DFT results

LiPbBiF8 in I-4 was studied in r2SCAN, where its ρ equals 6.39 g/cm³, its energy relative to competing phases equals 23 meV atom⁻¹ and its E$_{coh}$ equals 3.73 eV per atom.
V2BO4 in F-43m was studied in PBE, where its V/N equals 8 Å³/atom.
Within r2SCAN+rVV10, TlInSnTe$_{4}$ in I222 is found to have a lowest optic-mode frequency ω$_{opt}$,min of 15 cm-1, a maximum zone-center phonon frequency with LO-TO splitting of 204 cm-1 and a Tl vibrational wavenumber (in phase with its own images) of 38 cm-1.
Within r2SCAN+rVV10, BaZn$_{2}$ in Imma is found to have a V/N of 25 Å³/atom.
cubic diamond (carbon) was studied in PBE, where its calculated minimum direct band gap equals 5.664 eV. Experiment gives it a smallest direct gap of 7.12 eV (diamond, natural diamond, onset of direct absorption, optical absorption).
Na4CuF6 in P-1 was studied in r2SCAN, where its ρ equals 3.12 g/cm³, its energy relative to competing phases equals 39 meV atom⁻¹ and its E$_{coh}$ equals 3.86 eV per atom.
BaMg$_{2}$Si$_{2}$ in I4/mmm was studied in r2SCAN, where its electrical resistivity at 300 K equals 65 μΩ cm.
Within r2SCAN, MnVS2 in P63mc is found to have a V/N of 17 Å³/atom.
Hf2Cd in I4/mmm was studied in LDA, where its calculated band gap equals 0.0 eV.
Zr2AlSi2 in P4/mbm was studied in r2SCAN, where its ρ equals 5.13 g/cm³, its energy relative to competing phases equals 107 meV atom⁻¹, its E$_{coh}$ equals 5.55 eV per atom and its N(E$_{F}$) equals 0.75 per eV per atom.
Y$_{3}$AsS$_{2}$ in R$\bar{3}$m was studied in r2SCAN, where its flat-surface solar absorptance equals 56 % and its daylight transmittance at a film thickness of 200 nm equals 1 %.
Ti in Im-3m was studied in PBEsol, where its electronic DOS in a window of about ±0.2 eV centered on the Fermi energy equals 2.156 states/eV per atom, its average Fermi velocity equals 3.088 10⁵ m/s, its orientationally averaged unscreened plasma frequency equals 6.164 eV, its directionally averaged resistivity–mean free path product equals 4.589 10⁻¹⁶ Ω m² and its structural energy difference ΔE relative to the hcp phase equals 102.5 meV atom⁻¹. Experiment gives Ti (P63/mmc) a plasma energy of 2.52 eV (Drude fit by eye to infrared optical constants).
antiperovskite Ca$_{3}$GeN was studied in PW91, where its electronic DOS in a window of about ±0.2 eV centered on the Fermi energy equals 0.753 states/eV per atom, its modulus of rigidity (Hill average) equals 39.52 GPa, its Young's modulus E in the Hill approximation equals 96.40 GPa, its elastic stiffness coefficient c$_{11}$ equals 102.9 GPa, its elastic stiffness coefficient c$_{12}$ equals 34.52 GPa and its elastic stiffness coefficient c$_{44}$ equals 43.55 GPa.
Within PBE+D3(BJ), TiSn$_{3}$S$_{7}$Se in Cm is found to have a V/N of 22 Å³/atom.
Within PBE0@PBE, ordered CdSe$_{0.2}$Te$_{0.8}$ in Cm is found to have a calculated largest energy gap near the Fermi level of 1.801 eV and a calculated electronic gap between occupied and empty levels of 1.801 eV. In the lab, CdSe0.2Te0.8 (alloy, F-43m) shows a band gap of 1.43 eV (photoluminescence).
Within r2SCAN+U, Cu4CoO5 in C2/c is found to have a calculated band gap of 0.6 eV.
LaCu$_{3}$Rh$_{4}$O$_{12}$ in Im$\bar{3}$ was studied in r2SCAN, where its ρ equals 7.50 g/cm³ and its E$_{coh}$ equals 4.84 eV per atom.
MgZnO2 in P-4m2 (+1.6% biaxial strain in the (100) plane) was studied in LDA, where its electron effective mass equals 0.26 m0.
Within HSE06+D3, As$_{2}$Se$_{2}$S in Cc is found to have a V/N of 24 Å³/atom.
Within r2SCAN, ZnGa$_{2}$P$_{3}$H$_{3}$Se in Cmc2$_{1}$ is found to have a formation energy from the elements of -0.3 eV per atom.
Within LDA, a nanosheet of ZrSeTe in P3m1 (3-layer slab) is found to have a cleavage energy E$_{cl}$ of 0.3 J/m^2.
SrOs$_{2}$P$_{2}$ in I4/mmm was studied in linear response in PBEsol, where its λ$_{ep}$ equals 0.47.
KNi$_{2}$P in P6$_{3}$/mmc was studied in r2SCAN, where its bulk modulus B$_{0}$ equals 64 GPa.
AlNbC$_{2}$ in R$\bar{3}$m was studied in PBEsol, where its electrical resistivity at 300 K equals 23 μΩ cm.